Ti4Rh5Cu [P4/mmm]; DFT-r2SCAN; energy above hull 32 meV/atom; cohesive energy 5.72 eV/atom; states at Fermi level 0.69 per eV per atom; unenhanced Sommerfeld coefficient 16.2 mJ/(mol K²); density 8.92 g/cm³
HfCu4Au [F-43m]; DFT-r2SCAN; energy above hull 0.0 meV/atom; cohesive energy 4.51 eV/atom; states at Fermi level 0.57 per eV per atom; unenhanced Sommerfeld coefficient 8.04 mJ/(mol K²); density 12.79 g/cm³; formation energy with spin-orbit coupling -0.292 eV/atom
Sr3CdIrO6 [R-3c]; DFT-r2SCAN; vibrational entropy (50 K) 21 J/(mol K); vibrational entropy (100 K) 77 J/(mol K); vibrational entropy (200 K) 188 J/(mol K); vibrational entropy (298 K) 274 J/(mol K); vibrational entropy (600 K) 449 J/(mol K); vibrational entropy (1000 K) 585 J/(mol K)
HfV4In [F-43m]; DFT-r2SCAN; energy above hull 87 meV/atom; cohesive energy 4.57 eV/atom; states at Fermi level 0.87 per eV per atom; unenhanced Sommerfeld coefficient 12.36 mJ/(mol K²); density 8.37 g/cm³; formation energy with spin-orbit coupling -0.001 eV/atom
Co$_{0.65}$Zr$_{0.13}$B$_{0.22}$ glass; DFT-r2SCAN (remark: a learned potential made the glass); vibrational entropy at 300 K 3.10 k_B per atom; zero-point energy 48.4 meV/atom
Ag1 In1 Te4 Zn2 [I-42m]; a learned potential, harmonic, at constant volume, without any electrons' part, on a structure that the potential relaxed and DFT didn't; harmonic heat capacity at 298 K by a learned potential 192.8 J/(mol K)
Cr1 Mo2 W1 [P4mm]; DFT-r2SCAN; energy above hull 119 meV/atom; cohesive energy 5.56 eV/atom; states at Fermi level 0.46 per eV per atom; unenhanced Sommerfeld coefficient 4.40 mJ/(mol K²); density 12.07 g/cm³; formation energy with spin-orbit coupling 0.120 eV/atom
ordered Mo$_{0.5}$W$_{0.5}$Pt$_{2}$ [C2/m]; PBEsol+DMFT; electronic heat capacity coefficient γ 4.593 mJ/(mol K²)
VTeSe4 [P-1]; PBEsol+DMFT; electronic heat capacity coefficient γ 8.238 mJ/(mol K²)
Fe7Co [Cmmm]; DFT-r2SCAN; energy above hull 2 meV/atom; cohesive energy 4.74 eV/atom; states at Fermi level 0.61 per eV per atom; unenhanced Sommerfeld coefficient 11.60 mJ/(mol K²); density 8.05 g/cm³
NbPt3 [P4/mmm]; DFT-r2SCAN; lowest optical phonon at the zone centre (negative if imaginary) 75.38 cm⁻¹; mean linear thermal expansion coefficient at 300 K 8.845 10⁻⁶/K; mean Grüneisen parameter at 300 K 2.563; heat capacity at constant pressure at 300 K 100.16 J/(mol K); entropy at 298.15 K 155.36 J/(mol K)
BeGaON [Pca21]; r2SCAN, harmonic; ratio of the lowest phonon gap's upper edge to its lower (1 if there is no gap) by r2SCAN 1; zero-point energy by r2SCAN 92.2 meV per atom; vibrational entropy at 298 K by r2SCAN 48.4 J/(mol K)
anti-Th3P4-type Gd$_{4}$Sb$_{3}$; r2SCAN+rVV10; energy above hull 0.0 meV/atom; cohesive energy 4.90 eV/atom; states at Fermi level 0.15 per eV per atom; unenhanced Sommerfeld coefficient 2.45 mJ/(mol K²); density 8.30 g/cm³; formation energy with spin-orbit coupling -1.253 eV/atom; vs expt.: formation enthalpy = -811.8 kJ/mol (powder, 300 K, calorimetry)
NiPtTe10 [C2/m], +2% biaxial strain in the (001) plane, other dimensions held; PBEsol+DMFT; electronic heat capacity coefficient γ 15.10 mJ/(mol K²)
amorphous In$_{0.66}$Hf$_{0.28}$Zn$_{0.06}$O$_{1.61}$; r2SCAN+rVV10 (remark: a learned potential made the glass); vibrational entropy at 300 K 2.67 k_B per atom; zero-point energy 61.6 meV/atom
Au1 Ba4 Pt1 [P4/mmm]; DFT-r2SCAN; energy above hull 36 meV/atom; cohesive energy 3.49 eV/atom; states at Fermi level 0.54 per eV per atom; unenhanced Sommerfeld coefficient 7.68 mJ/(mol K²); density 6.62 g/cm³; formation energy with spin-orbit coupling -0.596 eV/atom
Al2 Ti1 [I4$_{1}$/amd], at 15 GPa; PBEsol+DMFT; electronic heat capacity coefficient γ 2.322 mJ/(mol K²)
Co1 Ni1 W8 [P4/m], 1 + 1 superlattice; PBEsol+DMFT; electronic heat capacity coefficient γ 50.33 mJ/(mol K²)
Co1 Cu1 S2 Y4 [Amm2], +3% biaxial strain in the (001) plane; PBEsol+DMFT; electronic heat capacity coefficient γ 14.344 mJ/(mol K²)
AgAsSe2 [P4mm]; DFT-r2SCAN; energy above hull 43 meV/atom; cohesive energy 2.81 eV/atom; states at Fermi level 0.04 per eV per atom; unenhanced Sommerfeld coefficient 0.36 mJ/(mol K²); density 6.25 g/cm³
Nb1 S4 Ti1 [P-1]; PBEsol+DMFT; electronic heat capacity coefficient γ 6.582 mJ/(mol K²)
Co2 Cr1 S4 [I-42m]; PBEsol+DMFT; electronic heat capacity coefficient γ 56.595 mJ/(mol K²)
Mg3 Zn4 [P6$_{3}$/m]; DFT-r2SCAN; energy above hull 99 meV/atom; cohesive energy 1.62 eV/atom; states at Fermi level 0.24 per eV per atom; unenhanced Sommerfeld coefficient 3.99 mJ/(mol K²); density 4.68 g/cm³
Ga8 In1 Zn6 [R-3]; DFT-r2SCAN; energy above hull 86 meV/atom; cohesive energy 2.18 eV/atom; states at Fermi level 0.30 per eV per atom; unenhanced Sommerfeld coefficient 10.5 mJ/(mol K²); density 6.68 g/cm³
orthorhombic InVO$_{4}$; DFT-r2SCAN; mean linear thermal expansion coefficient at 300 K 5.657 10⁻⁶/K; mean Grüneisen parameter at 300 K 0.612; heat capacity at constant pressure at 300 K 110.10 J/(mol K); entropy at 298.15 K 114.06 J/(mol K)
Ag2 Fe1 O4 Zn1 [P2/m]; r2SCAN+U; energy above hull 48 meV/atom; states at Fermi level 0.46 per eV per atom; unenhanced Sommerfeld coefficient 8.64 mJ/(mol K²); density 6.78 g/cm³
BiIn3Te2 [I4/mmm]; r2SCAN+rVV10; energy above hull 30 meV/atom; cohesive energy 2.86 eV/atom; states at Fermi level 0.33 per eV per atom; unenhanced Sommerfeld coefficient 4.74 mJ/(mol K²); density 7.51 g/cm³; formation energy with spin-orbit coupling -0.273 eV/atom
Co1 N3 Sr1 [Cmcm]; DFT-r2SCAN; energy above hull 25 meV/atom; cohesive energy 4.55 eV/atom; states at Fermi level 0.17 per eV per atom; unenhanced Sommerfeld coefficient 2.00 mJ/(mol K²); density 4.65 g/cm³
Ga2 Ge1 La1 [P4/mmm]; DFT-r2SCAN; energy above hull 196 meV/atom; cohesive energy 3.84 eV/atom; states at Fermi level 0.46 per eV per atom; unenhanced Sommerfeld coefficient 4.28 mJ/(mol K²); density 6.63 g/cm³
Ga1 In5 Zr6 [Immm]; DFT-r2SCAN; energy above hull 33 meV/atom; cohesive energy 4.53 eV/atom; states at Fermi level 0.55 per eV per atom; unenhanced Sommerfeld coefficient 15.5 mJ/(mol K²); density 7.70 g/cm³
As3 Ca1 Pd4 Sr2 [P-4m2]; DFT-r2SCAN; energy above hull 108 meV/atom; cohesive energy 3.96 eV/atom; states at Fermi level 0.46 per eV per atom; unenhanced Sommerfeld coefficient 10.9 mJ/(mol K²); density 6.82 g/cm³
As2 Ca1 Ru2 [I4/mmm]; PBEsol+DMFT; electronic heat capacity coefficient γ 3.705 mJ/(mol K²)